AuRhO2 (P63/mmc)
functional: DFT-r2SCAN
length of lattice vector a: 3.099 angstrom
crystal density: 10.81 g/cm³
⟨d_NN⟩: 2.053 angstrom

eta-AuSn4 (Ccce), +2% uniaxial deformation along [010]
functional: DFT-r2SCAN
length of lattice vector a: 6.451 angstrom
b-axis length: 12.28 angstrom
c: 6.499 angstrom
crystal density: 8.670 g/cm³
⟨d_NN⟩: 2.892 angstrom
shortest Sn–neighbor distance in the first coordination shell: 2.892 angstrom
experimental value: AuSn4 (Ccce): a = 6.547, b = 11.757, c = 6.496 Å (X-ray diffraction, on the paper's own axes); unstrained AuSn4 (η, PtSn4 type, Aea2): density 9.2 g/cm³

Ga8Pb (I4/mmm)
functional: DFT-r2SCAN
remark: doubtful: the k-mesh, or the interpolation on it, may be too coarse
length of lattice vector a: 8.946 angstrom
c: 4.453 angstrom

auric chloride (P21/c), under an applied pressure of 1.5 GPa
functional: r²SCAN+D3(BJ)
length of lattice vector a: 6.234 angstrom
b-axis length: 10.72 angstrom
c: 6.075 angstrom
crystal density: 5.298 g/cm³
⟨d_NN⟩: 2.282 angstrom
shortest Cl–neighbor distance in the first coordination shell: 2.258 angstrom
experimental value: AuCl3 (P21/c): a = 6.57, b = 11.04, c = 6.44 Å (X-ray cell quoted from Acta Cryst. 11, on the paper's own axes); AuCl3 (P21/c) at ambient pressure: density 4.67 g/cm³

ZrCuGa2 (P4/mmm), under an applied pressure of 1.5 GPa
functional: DFT-r2SCAN
length of lattice vector a: 4.010 angstrom
c: 3.931 angstrom
crystal density: 7.730 g/cm³
⟨d_NN⟩: 2.808 angstrom
mean distance between the copper site and the 12 closest atoms: 2.817 angstrom

CsLaTe2 (P63/mmc), Bi at the Te position, 25% Bi substitution
functional: DFT-r2SCAN
length of lattice vector a: 4.687 angstrom
c: 18.54 angstrom
average distance from the impurity site to the 3 nearest atoms: 3.430 angstrom
per-atom volume change ΔV/V_0: 0.566 %

sperrylite (platinum diarsenide)
functional: r²SCAN+D3
length of lattice vector a: 5.979 angstrom
experimental value: a = 5.96 Å (C2)

Hf4Zr3C2N5 (Cm), B at the C position (next to 3 Hf and 3 Zr), 1/6 substitution
functional: DFT-r2SCAN
length of lattice vector a: 5.633 angstrom
b-axis length: 3.253 angstrom
c: 18.66 angstrom
average distance from the impurity site to the 6 nearest atoms: 2.323 angstrom
per-atom volume change ΔV/V_0: 0.597 %

Ti5Ru6 (Immm)
functional: DFT-r2SCAN
length of lattice vector a: 4.283 angstrom
b-axis length: 6.074 angstrom
c: 12.75 angstrom
crystal density: 8.465 g/cm³
⟨d_NN⟩: 2.588 angstrom
shortest Ru–neighbor distance in the first coordination shell: 2.553 angstrom

Hf2RuPdP2 (Fdd2)
functional: DFT-HSE06
length of lattice vector a: 8.414 angstrom
b-axis length: 8.410 angstrom
c: 11.78 angstrom
crystal density: 9.983 g/cm³
⟨d_NN⟩: 2.542 angstrom

Na3LiSr2O4 (Cm), (100)-plane biaxial strain: +1%
functional: DFT-r2SCAN
length of lattice vector a: 13.96 angstrom
b-axis length: 3.690 angstrom
c: 6.409 angstrom
crystal density: 3.563 g/cm³
⟨d_NN⟩: 2.269 angstrom
shortest O–neighbor distance in the first coordination shell: 1.982 angstrom

MnCo (Pmma), (001)-plane biaxial strain: -0.5%
functional: DFT-r2SCAN
length of lattice vector a: 3.872 angstrom
b-axis length: 2.400 angstrom
c: 4.300 angstrom
crystal density: 9.463 g/cm³
⟨d_NN⟩: 2.386 angstrom
shortest Co–neighbor distance in the first coordination shell: 2.389 angstrom

La4RhGa3 (Pmm2), Zr at the La position (next to 7 Ga), 1/16 substitution
functional: DFT-r2SCAN
length of lattice vector a: 4.273 angstrom
b-axis length: 4.467 angstrom
c: 10.93 angstrom
average distance from the impurity site to the 7 nearest atoms: 3.008 angstrom
per-atom volume change ΔV/V_0: -2.351 %

Ag2Te2S (C2/m), +1.5% uniaxial deformation along [010]
functional: DFT-r2SCAN
length of lattice vector a: 17.16 angstrom
b-axis length: 4.390 angstrom
c: 7.272 angstrom
crystal density: 6.097 g/cm³
⟨d_NN⟩: 2.566 angstrom
shortest S–neighbor distance in the first coordination shell: 2.426 angstrom

Y3PtIn3Sn2, (10-10) slab, ≈13-Å-thick layer, indices in the ordered crystal's lattice basis
functional: DFT-PBEsol
length of lattice vector a: 4.347 angstrom
b-axis length: 7.513 angstrom
⟨d_NN⟩: 2.875 angstrom
z_max − z_min of the atomic positions: 11.23 angstrom

ferruccite (sodium borofluoride) (Cmcm)
functional: PBE0
length of lattice vector a: 6.886 angstrom
b-axis length: 6.256 angstrom
c: 6.862 angstrom
experimental value: a = 6.842, b = 6.272, c = 6.795 Å (293 K, synchrotron powder XRD, on the paper's own axes)

tantalum(IV) selenide (R-3m)
functional: r²SCAN+D3(BJ)
length of lattice vector a: 3.482 angstrom
c: 19.25 angstrom
crystal density: 8.352 g/cm³
⟨d_NN⟩: 2.592 angstrom
average distance d_avg from Se to the 3 nearest atoms: 2.592 angstrom
experimental value: a = 3.428, c = 19.1 Å (3R, phase reported at Ta excess x 0.03-0.25), density 8.593 g/cm³ (CdCl2 type, powder, X-ray density)

barite (barium sulphate)
functional: HSEsol
length of lattice vector a: 8.807 angstrom
b-axis length: 5.411 angstrom
c: 7.105 angstrom
experimental value: a = 8.886, b = 5.455, c = 7.16 Å (single crystal, 300 K, single-crystal X-ray diffraction, on the paper's own axes)

BaHgS2 (Pmc21)
functional: r²SCAN+D4
length of lattice vector a: 4.229 angstrom
b-axis length: 14.408 angstrom
c: 7.364 angstrom
experimental value: a = 4.217, b = 14.409, c = 7.335 Å (296 K, diffraction, on the paper's own axes)

Y4SiSe3 (I4/mmm)
functional: DFT-r2SCAN
length of lattice vector a: 5.778 angstrom
c: 11.64 angstrom
crystal density: 5.305 g/cm³
⟨d_NN⟩: 2.853 angstrom
shortest interatomic distance d_min: 2.791 angstrom

CoPt3 (Pm-3m)
functional: vdW-DF-cx
length of lattice vector a: 3.841 angstrom
experimental value: a = 3.831 Å (Cu3Au (L1_2) type, ordered at 700 C)

BaCaBi2O4I2 (Amm2)
functional: DFT-r2SCAN
length of lattice vector a: 5.772 angstrom
b-axis length: 5.886 angstrom
c: 13.92 angstrom
crystal density: 6.412 g/cm³
⟨d_NN⟩: 2.543 angstrom
shortest Bi–neighbor distance in the first coordination shell: 2.205 angstrom

tetragonal lanthanum orthovanadate, under an applied pressure of 1.5 GPa
functional: DFT-r2SCAN
length of lattice vector a: 7.427 angstrom
c: 6.530 angstrom
crystal density: 4.681 g/cm³
⟨d_NN⟩: 1.833 angstrom
shortest La–neighbor distance in the first coordination shell: 2.456 angstrom
longest La–neighbour distance in the first coordination sphere: 2.548 angstrom
experimental value: LaVO4 (I41/amd) at ambient pressure: a = 7.458, c = 6.542 Å (X-ray diffraction)

Al3B4N7 (R3m), at 2.5 GPa
functional: DFT-r2SCAN
length of lattice vector a: 2.800 angstrom
c: 48.13 angstrom
crystal density: 3.387 g/cm³
⟨d_NN⟩: 1.615 angstrom
shortest Al–neighbor distance in the first coordination shell: 1.781 angstrom
longest Al–neighbour distance in the first coordination sphere: 1.868 angstrom

AuIrS2 (R-3m)
functional: DFT-HSE06
length of lattice vector a: 3.591 angstrom
c: 20.67 angstrom
crystal density: 9.785 g/cm³
⟨d_NN⟩: 2.319 angstrom
shortest Au–neighbor distance in the first coordination shell: 2.303 angstrom
longest Au–neighbour distance in the first coordination sphere: 2.303 angstrom

Ni2Se (Cmcm)
functional: r²SCAN+rVV10
length of lattice vector a: 3.525 angstrom
b-axis length: 14.48 angstrom
c: 3.581 angstrom
crystal density: 7.134 g/cm³
⟨d_NN⟩: 2.289 angstrom

NaCl-type stannous selenide
functional: DFT-PBEsol
length of lattice vector a: 5.947 angstrom
crystal density: 6.242 g/cm³
⟨d_NN⟩: 2.974 angstrom
shortest Se–neighbor distance in the first coordination shell: 2.974 angstrom
longest Se–neighbour distance in the first coordination sphere: 2.974 angstrom
experimental value: a = 6.02 Å (cF8); SnSe (orthorhombic distorted rock salt, Pnma): density 6.18 g/cm³ (300 K)

ZnSbI (C2/c), Ag at the Zn position, 1/10 substitution
functional: r²SCAN+D3(BJ)
length of lattice vector a: 4.539 angstrom
b-axis length: 21.49 angstrom
c: 4.181 angstrom
average distance from the impurity site to the 4 nearest atoms: 2.740 angstrom
per-atom volume change ΔV/V_0: 0.540 %

Fe4Pt3Ni (C2/m)
functional: DFT-PBEsol
length of lattice vector a: 8.285 angstrom
b-axis length: 3.721 angstrom
c: 7.421 angstrom
crystal density: 14.08 g/cm³
⟨d_NN⟩: 2.571 angstrom
β angle of the conventional unit cell: 116.6 degrees

HgGeF6 (R-3), Zn at the Hg position, 1/4 substitution
functional: DFT-r2SCAN
length of lattice vector a: 5.063 angstrom
c: 14.07 angstrom
average distance from the impurity site to the 6 nearest atoms: 2.069 angstrom
per-atom volume change ΔV/V_0: -2.901 %

Mn2RuAuSb2 (P-4m2), +2% uniaxial deformation along [110]
functional: DFT-PBEsol
length of lattice vector a: 4.322 angstrom
c: 6.220 angstrom
crystal density: 9.313 g/cm³
⟨d_NN⟩: 2.624 angstrom
shortest Sb–neighbor distance in the first coordination shell: 2.597 angstrom
longest Sb–neighbour distance in the first coordination sphere: 3.291 angstrom

NaCl-type strontium monosulfide
functional: PBE0
length of lattice vector a: 6.034 angstrom
experimental value: a = 6.019 Å